First-principles data

DFT-r2SCAN run on palladium diselenide in Pa-3 finished: atomic volume = 20.2 Å3/atom; vs measured: PdSe2 (Pbca): volume 21.20 Å³/atom (diffraction)
r²SCAN+rVV10 run on HfPt2Se5Te in P3m1, -1.5% biaxial strain in the (0001) plane finished: atomic volume = 23.2 Å3/atom
DFT-PBEsol run on ZrMn6Ge6 in P6/mmm, 120° spin structure finished: atomic volume = 13.5 Å3/atom; vs measured: ZrMn6Ge6 (P6/mmm): volume 14.27 Å³/atom (diffraction)
HSE03 run on Ta2CO in P3m1 finished: atomic volume = 13.5 Å3/atom
DFT-PBEsol run on Cd2SnPbPSb3 in P1 finished: atomic volume = 32.4 Å3/atom
r²SCAN+rVV10 run on Ba2LaAg5Se6 in C2/m finished: atomic volume = 25.9 Å3/atom
MACE-MPA-0 (machine-learned potential) run on Bi2S3O10 in C2/c finished: atomic volume = 14.9 Å3/atom
rVV10 run on Ti2SnS6 in P-3m1 finished: atomic volume = 21.0 Å3/atom
DFT-r2SCAN run on AlTe2I in I2_12_12_1 finished: atomic volume = 40.4 Å3/atom
DFT-r2SCAN run on Ca2Pt4Ga3As in P-4m2 finished: atomic volume = 18.7 Å3/atom
r²SCAN+rVV10 run on ordered Mg0.25Hg0.75Te in P-43m finished: atomic volume = 34.4 Å3/atom
SevenNet-l3i5 (machine-learned potential) run on ordered K0.5Na0.5Sr0.5Ca0.5I3 in R3, uniaxially strained by +1% along [11-20] finished: atomic volume = 45.2 Å3/atom
DFT-PBEsol run on La4Y2Si3Se3 in C2/m finished: atomic volume = 26.9 Å3/atom
DFT-r2SCAN run on Hf2Zn in I4/mmm finished: atomic volume = 19.5 Å3/atom
r²SCAN+rVV10 run on NaInSn2Br6 in P1 finished: atomic volume = 33.5 Å3/atom
MACE-MPA-0 (machine-learned potential) run on AuLi2PSe4 in I-42m finished: atomic volume = 24.0 Å3/atom